Calculations on monoclinic AgHg₂InSe₄ (Cm, No. 8) with r2SCAN+rVV10 yield a volume of 28.1 Å³ per atom.

With SevenNet-0+D3(BJ) (machine-learned potential), we obtain for Sn incorporated on the Sb sublattice (Sn_Sb) (site 1 of 3) in trigonal SbTe (P3̄m1, No. 164) (1 in 24) a substitution energy of -0.35 eV.

With r2SCAN, we obtain for Mg3Au2Bi (P4/mmm) a wavelength (dip in reflectance) of 520 nm and a reflectance (dip in reflectance) of 78 %.

With HSE06, we obtain for orthorhombic AgPSe (Pnma, No. 62) a calculated band gap of 0.00 eV.

Calculations on tetragonal VMnIrGa (I4̄m2, No. 119) with r2SCAN yield a unscreened plasma energy of free electrons of 3.73 eV, a least unscreened plasma energy over polarisations of 3.33 eV, a lowest plasmon of 18.99 eV, a sunlight absorbed by an opaque piece of 42 %, a daylight through a 10 nm film of 18 % and a width of hyperbolic range of 0.00 eV.

With BEEF-vdW, we obtain for RuGa2 (Fddd) a lattice constant a of 4.811 Å, a lattice constant b of 8.307 Å and a lattice constant c of 8.800 Å. As measured, it has a = 8.19, c = 8.712 Å (orthorhombic TiSi2 type, ceramic, powder XRD, on the paper's own axes).

With PBEsol+DMFT, we obtain for orthorhombic Mo₂WH₃ (Cmcm, No. 63) a calculated band gap of 0.00 eV.

Calculations on Fe2Co3 (I4/mmm) with r2SCAN yield an absorption of a small sphere in water (400 to 700 nm) of 14 μm²/μm³ and an absorption of a small sphere in water (700 to 1350 nm) of 6.0 μm²/μm³.

Calculations on tetragonal Cu₂MoTe₄ (I4̄2m, No. 121) with HSE06 yield a calculated band gap of 0.70 eV.

Calculations on Nb on Hf's site next to interstitial H in monoclinic HfO2 (P21/c) with HSE06 (remark: shallow levels aren't counted) yield a highest stable charge of 2 e and a lowest stable charge of -2 e.

With r2SCAN, we obtain for rhombohedral Cu₃ScTe₃ (R3̄, No. 148) a field gradient Vzz (Sc) of 0.61 ×10²¹ V/m², a field gradient's asymmetry (Sc) of 0.00, a quadrupole coupling size (Sc) of 3.26 MHz, a highest NQR line (Sc) of 0.698 MHz, a field gradient Vzz (Cu) of -1.46 ×10²¹ V/m² and a field gradient's asymmetry (Cu) of 0.94.

With HSE06, we obtain for rhombohedral CeInSe₂ (R3̄m, No. 166) a calculated band gap of 1.47 eV.

Calculations on tetragonal CaRhGe₃ (I4mm, No. 107) with HSE06 yield a density of states within about 0.2 eV of the Fermi level of 0.281 states/eV per atom.

With r2SCAN, we obtain for hexagonal SnNbS₂ (P6₃/mmc, No. 194) a plasma energy of 4.3 eV, a root mean square Fermi speed of 0.75 ×10⁶ m/s, a coupling weighted logarithmic mean phonon energy of 11 meV, a coupling weighted root mean square phonon energy of 18 meV, a lambda times mean square phonon energy of 170 meV² and a phonon energy below which half of lambda lies of 10 meV.

Calculations on monoclinic Y₄PNS₂ (P2/m, No. 10) with r2SCAN yield a states at the Fermi level per eV per atom of its element (Y 4d) of 0.48, a states at the Fermi level per eV per atom of its element (P 3p) of 0.074, a states at the Fermi level per eV per atom of its element (N 2p) of 0.054 and a states at the Fermi level per eV per atom of its element (S 3p) of 0.067.

With PET-OMat-S (machine-learned potential), we obtain for rhombohedral Li₂HCl (R3̄m, No. 166) (+3% biaxial strain in the (0001) plane) an energy relative to the unstrained cell of 5.701 meV/atom and a mean in-plane stress, positive in tension of 2.253 GPa.

With r2SCAN, we obtain for orthorhombic BiCuO₂ (Immm, No. 71) an electron density of states mass of 0.63 m_e, an effective density of conduction states at 300 K of 1.3e+19 per cm³, a distance to the next conduction band of 1.77 eV, a hole mass of 1.5 m_e, a hole density of states mass of 3.4 m_e and an effective density of valence states at 300 K of 1.6e+20 per cm³.

Calculations on 6H-SiC(0001̄) with a ScNi overlayer with r2SCAN with HSE06 band edges (remark: this method failed its lab check) yield an electron barrier of 0.98 eV and a hole barrier of 1.93 eV.

Calculations on triclinic Ag₃CuSi₂Te₆ (P1, No. 1) (temperature: 300, bands: hse06, carriers: holes, doping: 19) with AMSET without the carriers' screening of phonons (r2SCAN's bands fitted to HSE06's, with spin-orbit coupling) yield a Seebeck coefficient with 10¹⁹ holes per cm³ at 300 K by AMSET of 202 μV/K, a peak power factor with holes at 300 K by AMSET of 9.0 μW/(cm K²), a peak power factor with holes at 300 K by AMSET along the best axis of 15.2 μW/(cm K²), a ratio of the best axis's peak power factor with holes at 300 K by AMSET to the worst axis's at that doping of 3.6 and a peak figure of merit with holes at 300 K for an assumed lattice of 0.23.

Calculations on amorphous tantalum germanium oxide (Ge/(Ta+Ge) = 0.05) with r2SCAN+rVV10 (remark: a learned potential made the glass; this method failed its lab check; its conductivities tend to be low) yield a Allen-Feldman thermal conductivity (100 K) of 0.349 W/(m K), a Allen-Feldman thermal conductivity (150 K) of 0.462 W/(m K), a Allen-Feldman thermal conductivity (200 K) of 0.542 W/(m K), a Allen-Feldman thermal conductivity (250 K) of 0.600 W/(m K), a Allen-Feldman thermal conductivity (400 K) of 0.702 W/(m K) and a Allen-Feldman thermal conductivity (500 K) of 0.738 W/(m K).

With r2SCAN, we obtain for tetragonal Ca₂NiCu₃Sb₄ (P4̄m2, No. 115) an interband ε2 (3 eV) of 11 and an interband ε2 (5 eV) of 6.6.

With r2SCAN, we obtain for orthorhombic K₂SrSi₄ (Ima2, No. 46) a magnetic moment of 0.00 μB per atom.

With r2SCAN+rVV10, we obtain for SrInAlTe4 (P4/nbm) (at 600 K) a lattice thermal conductivity of 0.89 W/(m K), an isotopically pure lattice thermal conductivity of 0.90 W/(m K), a lattice thermal conductivity in 100 nm grains of 0.71 W/(m K), a lattice thermal diffusivity of 0.76 mm²/s, an isochoric heat capacity of 1.18 MJ/(m³ K) and a heat capacity weighted anharmonic linewidth percent of frequency of 3.6.

Calculations on tetragonal Sc₄MnRh₅ (P4/mmm, No. 123) with r2SCAN yield a resistivity times mean free path along worst axis of 22.5 ×10⁻¹⁶ Ω m² and a spin polarisation of current of -2 %.